Calculated properties

According to SevenNet-0 (machine-learned potential), FeCo4 (space group C2/m, no. 12) has a V/N of 11.1 Å3/atom.
At the PBE level, ZnMn2O4F2 (space group P42/mnm) shows a V/N of 10.3 Å3/atom.
According to r2SCAN, W2Be3Si (space group P63/mmc) has a V/N of 10.9 Å3/atom.
In the lab, NaTaO3 (Pnma) shows a volume of 12.54 Å³/atom (diffraction). At the r2SCAN level, orthorhombic NaTaO3 (space group Pnma) shows a V/N of 11.7 Å3/atom.
In the lab, Li2Se (Fm-3m) at ambient pressure shows a volume of 18.05 Å³/atom (diffraction). According to r2SCAN+SOC, antifluorite Li2Se (2 GPa) has a V/N of 17.0 Å3/atom.
Experimentally, LaS (Fm-3m) has a volume of 24.24 Å³/atom (diffraction). According to PBE, NaCl-type LaS has a V/N of 25.5 Å3/atom.
At the r2SCAN+U level, ZnFeRhO4 (space group Imma, no. 74) shows a V/N of 10.9 Å3/atom.
At the SevenNet-0 (machine-learned potential) level, Na2HgS2 (space group I4/mmm, no. 139) shows a V/N of 26.5 Å3/atom.
According to LDA, D022 TiAl3 has a V/N of 15.2 Å3/atom.
Measurements on LaRuSi (P4/nmm) find a volume of 20.92 Å³/atom (diffraction). According to PBEsol, LaRuSi (space group P63/mmc, no. 194) has a V/N of 20.9 Å3/atom.
When LiTaO3 (R3c) is measured, the volume is 10.57 Å³/atom (293 K, diffraction). According to PBEsol, LiTaO3 (space group P6322, no. 182) has a V/N of 9.8 Å3/atom.
In experiments on unstrained LiZnN (F-43m), the volume is 9.67 Å³/atom (diffraction). At the LDA level, half-Heusler LiZnN (+1.5% (111) biaxial strain) shows a V/N of 9.4 Å3/atom.
At the PBEsol level, ZrTaCu2 (space group P-6m2, no. 187) shows a V/N of 15.8 Å3/atom.
At the PW91 level, LaPd2 (space group P6/mmm, no. 191) shows a V/N of 22.9 Å3/atom.
Experimentally, unstrained NaRhO2 (R-3m) has a volume of 10.75 Å³/atom (diffraction). At the PBEsol level, O3-NaRhO2 (space group R-3m, no. 166) (+3% (11-20) biaxial strain) shows a V/N of 11.2 Å3/atom.
At the r2SCAN level, Pt2AlSbO8 (space group Imm2, no. 44) shows a V/N of 10.6 Å3/atom.
At the r2SCAN level, LaCuPb3 (space group Pm-3m) shows a V/N of 28.8 Å3/atom.
At the HSE06 level, LiCuS (space group Fddd, no. 70) shows a V/N of 16.9 Å3/atom.
According to r2SCAN+rVV10, BaSb (space group Immm) has a V/N of 45.3 Å3/atom.
According to r2SCAN, SrTa2Nb2O6 (space group P4/mmm, no. 123) has a V/N of 12.7 Å3/atom.
Experiment gives Na2BeF4 (Pnma) a volume of 12.49 Å³/atom (diffraction). At the r2SCAN0 level, gamma-Na2BeF4 shows a V/N of 12.1 Å3/atom.
Measurements on TaRh3 (Pm-3m) find a volume of 14.38 Å³/atom (diffraction). At the PBEsol level, L12 TaRh3 shows a V/N of 14.2 Å3/atom.
At the PBEsol level, SrCu2Ge2 (space group I4/mmm, no. 139) shows a V/N of 18.0 Å3/atom.
At the PBEsol level, Hf2Zr3Si2N3 (space group Immm, no. 71) shows a V/N of 14.6 Å3/atom.